When SnCs₂Br₂Cl₄ in I4/mmm, tetragonal is calculated with PET-OMat-S (machine-learned potential), the Debye temperature from elastic wave velocities is 109.3 K.
We ran DFT-r2SCAN on NaBiF4 in P4/mmm and found that its self-trapping energy EST of a hole is 1.18 eV and its self-trapped hole level depth is 2.74 eV.
We ran DFT-r2SCAN on Ir₂Al₂ZnO₇ in R3m, rhombohedral and found that its net magnetic moment μ is 0.00 μB per atom.
We ran DFT-HSE06 on CuCa₂PBr₂ in P6₃/mmc, hexagonal and found that its calculated smallest direct gap is 2.53 eV.
We ran r2SCAN+rVV10 on Bi₂SrLiBr in I4/mmm, tetragonal and found that its solar absorptance of a flat surface is 34 %, its plasmonic figure of merit −ε′/ε″ at 633 nm is 5.79, its reflectance at 633 nm is 70 %, its visible light transmittance of a film 10 nm thick is 81 % and its 633 nm reflectivity contrast between light polarizations is 74 points.
When a sheet of GeSSe (parallel bilayer, S-on-Se stacking) is calculated with PET-OMat-S+D3(BJ) (machine-learned potential), the interlayer binding energy Eb of the two sheets is 0.211 J/m².
When 4H-PbI₂ is calculated with r2SCAN+rVV10, the net magnetic moment μ is 0.00 μB per atom.
When Sn₂NiLi₂ in I4/mmm, tetragonal is calculated with DFT-r2SCAN, the formation enthalpy is -0.18 eV/atom.
We ran DFT-PBE on rock-salt PbSe in Fm-3m (-3% uniaxial strain along [001]) and found that its strain energy per atom is 11.24 meV/atom and its uniaxial tensile stress (negative in compression) is -4.184 GPa.
When a sheet of ZrTe₂ in P3̄m1, trigonal (4-layer stack) is calculated with PBE+D3(BJ), the cleaving energy is 0.63 J/m².
When Mo₃RuN₄ in P6̄m2, hexagonal is calculated with DFT-PBE (remark: doubtful: it includes the strain energy of another functional's geometry), the formation enthalpy is -0.06 eV/atom.
When CuBa₂Si₂P in P3m1, trigonal is calculated with r2SCAN+rVV10, the formation enthalpy is -0.68 eV/atom.
When cubic antiperovskite K₃BrO is calculated with DFT-PBEsol, the average electron effective mass is 0.34 m_0.
We ran DFT-PBEsol on TaNbSi in P3m1 and found that its density of states N(E) averaged over approximately EF ± 0.2 eV is 0.485 states/eV per atom, its mean magnitude of the group velocity on the Fermi surface is 5.387 10⁵ m/s, its Hill shear modulus is 38.63 GPa, its E_VRH is 107.8 GPa, its c11 is 217.7 GPa and its c12 is 123.6 GPa.
We ran EAM (force field) on C15 W₂Zr ((110) plane strained biaxially by -0.5%) and found that its strain energy per atom is 1.095 meV/atom and its mean in-plane stress (negative in compression) is -1.907 GPa.
When Sc2W3Ir3 in P4/mmm is calculated with DFT-r2SCAN, the net magnetic moment μ is 0.00 μB per atom.
In the lab, PbS (Fm-3m) shows a band gap of 0.41 eV (bulk). We ran r2SCANh on PbS in Cmcm, orthorhombic and found that its calculated bandgap energy is 1.77 eV.
When NbO2F in Pma2 is calculated with DFT-r2SCAN (remark: without LO-TO splitting), the maximum zone-center phonon frequency (no LO-TO splitting) is 941 cm^-1.
When BN in Fmm2, orthorhombic ((010) plane strained biaxially by -1%) is calculated with GFN1-xTB (tight binding), the strain energy per atom is 6.402 meV/atom and the mean in-plane stress (negative in compression) is -11.32 GPa.
In experiments on CrO2H (bracewellite, Pnma), the density is 4.286 g/cm³ (X-ray density). When CrO₂H in R3m, rhombohedral is calculated with r2SCAN+rVV10, the density is 4.13 g/cm^3, the E_compound − E_competing phases is 19 meV/atom and the atomization energy per atom is 4.91 eV/atom.
When Al₈La₅ in R3m, rhombohedral is calculated with DFT-r2SCAN, the net magnetic moment μ is 0.00 μB per atom.
When PdCd in P6̄m2, hexagonal is calculated with DFT-PBEsol, the minimum optical phonon frequency ω_min at the Γ point (imaginary modes negative) is 102.2 cm^-1, the phonon resistivity ρph perpendicular to c at room temperature is 5.995 μΩ cm, the phonon resistivity ρph parallel to c at room temperature is 4.381 μΩ cm and the 300 K electron mean free path is 21.34 nm.
When Ni₃Mg₂O₈ in C2/m, monoclinic (NM calculation) is calculated with r2SCAN+U, the mean atomic volume is 9.6 Å3/atom.
When Sr2Au2GeSi in P-6m2 is calculated with DFT-r2SCAN, the calculated bandgap energy is 0.00 eV.
Experiment gives ZnS (P63mc) a hole mass of 0.49 m_e (in the basal plane, top), a shear modulus of 33.3 GPa (single crystal), a Young's modulus of 87.3 GPa (single crystal), a C11 of 124 GPa (wurtzite (2H), single crystal, 298 K) and a C12 of 59 GPa (single crystal, ultrasonic). We ran DFT-PBEsol on 2H-ZnS and found that its reciprocal of the direction-averaged inverse hole effective mass is 0.426 m_0, its Hill shear modulus is 33.88 GPa, its E_VRH is 88.96 GPa, its c11 is 126.9 GPa and its c12 is 60.68 GPa.
When BiLiMg in F4̄3m, cubic is calculated with PET-OMAD-S (machine-learned potential), the aggregate compressional wave velocity VP is 3.241 km s⁻¹, the transverse wave speed cT in a polycrystalline solid is 1.713 km s⁻¹ and the Debye temperature from elastic wave velocities is 201.6 K.
When VCrBr₄ in C2/c, monoclinic is calculated with r2SCAN+U, the density is 4.30 g/cm^3.
When AgCsF₅ in Cmmm, orthorhombic is calculated with DFT-r2SCAN, the net magnetic moment μ is 0.00 μB per atom.
We ran DFT-PBEsol on InAg₂Mg in Fm3̄m, cubic and found that its density is 8.052 g/cm^3, its mean NN distance is 2.875 angstrom, its lattice parameter a is 6.640 angstrom and its mean bond length between the In site and its 8 nearest neighbours is 2.875 angstrom.
Experiment gives MgNaF3 (Pnma) a volume of 11.20 Å³/atom (175 K, diffraction). When cubic MgNaF₃ is calculated with DFT-PBEsol, the mean atomic volume is 11.9 Å3/atom.
When Rb₂SbCl₆ in P4/mmm, tetragonal is calculated with DFT-PBE, the density is 2.90 g/cm^3, the E_compound − E_competing phases is -9 meV/atom, the atomization energy per atom is 2.81 eV/atom and the density of states at the Fermi level is 0.45 per eV per atom.
When Be₂Sc₃Si₂As in P6̄m2, hexagonal is calculated with r2SCAN+rVV10, the formation enthalpy is -0.84 eV/atom.